Calculated properties

At the r2SCAN+rVV10 level, ZrTe2(0001) on a TaGe2(10-10) substrate shows an interface separation energy of 1.06 J/m2, a shortest nearest-neighbour distance across the interface of 2.75 angstrom and a ΔΦ (ZrTe2 relative to TaGe2) of 0.957 eV. According to r2SCAN, quasi-harmonic to first order, chalcopyrite MgSnP2 has a coefficient of linear thermal expansion parallel to c at 300 K from DFT with the r2SCAN functional of 3.7 ppm/K. At the GGA-PBEsol level, the (110) surface of IrAsTe in P21/c (13.1 Å film) (remark: doubtful) shows an electron work function of 4.6 eV. At the r²SCAN level, cubic TaCoSi in F-43m, #216 (temperature: 300) shows a c-axis lattice thermal conductivity at 300 K from the Boltzmann transport equation with r2SCAN of 33.31 W m-1 K-1. According to r2SCAN+U, triclinic KNa2BaFeTi3Si4O18 in P1, #1 has an average QTAIM atomic volume of O of 15.6 Å³. At the HSE06 level, a tungsten vacancy defect (VW) in cation-ordered wurtzite Zn3WN4 (remark: further charges may be stable) shows a (+4/+2) charge transition level above the VBM of 0.44 eV, a (+4/+2) charge transition level below the CBM of 3.41 eV, a (+2/0) charge transition level above the VBM of 1.78 eV, a (+2/0) charge transition level below the CBM of 2.07 eV, an acceptor ionization energy (0/-1) of 2.68 eV and a (0/-1) charge transition level below the CBM of 1.17 eV. At the r²SCAN level, monoclinic Ba2SrGe2 in C2/c, #15 shows a Vzz at the Ba nucleus of 10.9 ×10²¹ V/m², an asymmetry parameter of the electric field gradient at Ba of 0.77, a modulus of the barium nuclear quadrupole coupling e²Qq/h of 62.2 MHz, a highest pure quadrupole resonance frequency of barium of 34.1 MHz, a Vzz at the Sr nucleus of 4.71 ×10²¹ V/m² and an asymmetry parameter of the electric field gradient at Sr of 0.97. At the PBE0 level, claudetite (arsenic(III) oxide) shows a unit cell dimension a of 4.619 angstrom, a lattice parameter b of 14.177 angstrom, a cell length c of 6.999 angstrom and a crystallographic angle β of 127.42 deg. Experiment gives it a = 4.546, b = 13.001 Å (X-ray diffraction, on the paper's own axes). At the r2SCAN+rVV10 level, Rb2TcOCl5 in I4mm shows an average QTAIM atomic volume of Rb of 26.6 Å³, an average QTAIM atomic volume of Tc of 11.6 Å³, an average QTAIM atomic volume of O of 18.6 Å³ and an average QTAIM atomic volume of Cl of 29.4 Å³. According to r2SCAN+D4, alpha-zirconium nitride iodide has a formation energy per atom of -1.7 eV atom⁻¹. At the r²SCAN level, tetragonal SrCoCuGe2 in I-4m2, #119 shows a nearest-neighbour bond length d(Co–Ge) of 2.42 angstrom, a nearest-neighbour bond length d(Cu–Ge) of 2.42 angstrom and a nearest-neighbour bond length d(Sr–Ge) of 3.26 angstrom. According to r²SCAN, monoclinic BaIn2Si3O10 in P21/m, #11 has a largest ωLO among the polar modes of 1099 cm^-1. At the r²SCAN level, monoclinic Cr3Se4 shows a bandwidth of hyperbolic dispersion of 0.00 eV, a C*ab of 4, a CIE 1976 lightness (L*) of 59, a CIELAB a* of 3, a b* component in CIE L*a*b* color space of -3 and a lowest plasma energy ħω_p over all polarisations of 1.39 eV. According to PBEsol+SOC, cubic MnGa4 in Im-3m, #229 (-1% biaxial strain in the (110) plane) (remark: not the ground state) has a magnetic moment of 0.1 Bohr magnetons per atom. At the r²SCAN level, tetragonal Pd5Ag4Au in P4/mmm, #123 shows an elastic tensor component C11 of 216 GPa, an elastic tensor component C12 of 89.6 GPa, an elastic tensor component C13 of 131 GPa, an elastic tensor component C33 of 179 GPa, an elastic tensor component C44 of 66.4 GPa and an elastic tensor component C66 of 25.1 GPa. At the r2SCAN+U level, monoclinic Pb3Fe2(PO4)4 in P21/c, #14 shows a conduction-band density-of-states effective mass of 19 m_e, a Nc at 300 K of 2e+21 cm⁻³, an energy offset of the next same-spin conduction band of 0.00 eV, an effective mass (holes) of 7.2 m_e, a hole DOS effective mass of 7.5 m_e and a Nv at 300 K of 5.1e+20 cm⁻³. According to r²SCAN, tetragonal YCo2Sb2 in I4/mmm, #139 has a mean imaginary part of the interband dielectric function from 800 to 2500 nm of 21. At the r²SCAN level, tetragonal CePmO2Te in I4mm, #107 shows a nearest-neighbour bond length d(Pm–O) of 2.33 angstrom, a nearest-neighbour bond length d(Ce–O) of 2.34 angstrom and a nearest-neighbour bond length d(Pm–Te) of 3.51 angstrom. According to r²SCAN, orthorhombic Zr4GaC2 in Cmcm, #63 has a SC gap of 0.036 meV, a superconducting London penetration depth of 68 nm, a superconducting coherence length of 1700 nm, a Sommerfeld constant γ including the electron-phonon factor (1 + λ) of 10 mJ/(K² mol of formula units), a N(EF) for both spins of 0.45 per eV per atom and a free-carrier plasma frequency of 3.4 eV. At the GGA-PBEsol level, a freestanding sheet of monoclinic NiNb2S4Se2 in C2/m, #12 (2 layers) shows a mean density of states in a window of roughly ±0.2 eV centred on EF of 0.191 states/eV per atom. According to r2SCAN with HSE06 band edges, a phosphorus-on-silicon substitution (PSi) in orthorhombic TlAlSiO4 in Pnma, #62 (in the growth that favours it most) has a defect formation energy at mid-gap of -0.99 eV. At the r2SCAN+U level, orthorhombic ZnMnGeO4 in Pnma, #62 (at 300 K) shows a v_median of heat carriers along the axis of largest κ of 2.4 km/s and a median lifetime of phonons carrying heat along the best-conducting direction of 7.5 ps. According to r²SCAN, CuMnSnS4 in Imma (at 600 K) (remark: metallic, and in good metals electrons carry most of the heat; the lattice part leaves out scattering by electrons, so may be too high) has a lattice thermal conductivity along the a axis of 2.5 W m-1 K-1, a phonon thermal conductivity along b of 2.9 W m-1 K-1 and a κL along c of 2.5 W m-1 K-1. According to PBEsol+SOC, cubic ZrAuGa in F-43m, #216 (remark: doubtful) has a harmonic average of the effective mass of holes over crystal directions of 0.225 m_e.